Computed values

[r²SCAN+U] LiCo(CO3)2 (R-3): volume = 8.5 Å3/atom
[r²SCAN+U+rVV10] scacchite (MnCl₂): volume = 22.9 Å3/atom
[r2SCAN] La₇Ni₃ (P6₃mc): volume = 28.4 Å3/atom; vs experiment: volume = 28.83 Å³/atom (diffraction)
[r2SCAN] K₃Fe₂Co₄As₆ (C2/m): volume = 20.4 Å3/atom
[HISS] AgBSe₂ (C2/m): volume = 20.6 Å3/atom
[rigid-ion Morse (force field)] MgZnO₂ (C2/m), -1.5% biaxial strain in the (001) plane: volume = 9.1 Å3/atom
[r²SCAN+rVV10] SrCeAg₂Br₈ (P1̄): volume = 31.8 Å3/atom
[r²SCAN+rVV10] FrRb₂H₃ (P3̄m1): volume = 28.4 Å3/atom
[PET-OMat-S (machine-learned potential)] In5GaAl4P6Sb4 (Cm): volume = 27.2 Å3/atom
[PET-OMAD-S (machine-learned potential)] NaAlGe (F4̄3m): volume = 20.9 Å3/atom; vs experiment: NaAlGe (P4/nmm): volume = 21.46 Å³/atom (diffraction)
[r²SCAN+SOC] Hg₂GeSiBi₄ (I4̄): volume = 34.9 Å3/atom
[r2SCAN] ScCo₂RuC (P4/mmm): volume = 11.9 Å3/atom
[r2SCAN] In3Ga2F9 (R-3c): volume = 16.5 Å3/atom
[PBE0] WO₂F (I4/mcm): volume = 14.6 Å3/atom
[r2SCAN] Rb₂VOF₅ (I4mm): volume = 17.2 Å3/atom
[MACE-MPA-0+D3(BJ) (machine-learned potential)] Li₂MgCdBi₂ (P4̄m2): volume = 25.2 Å3/atom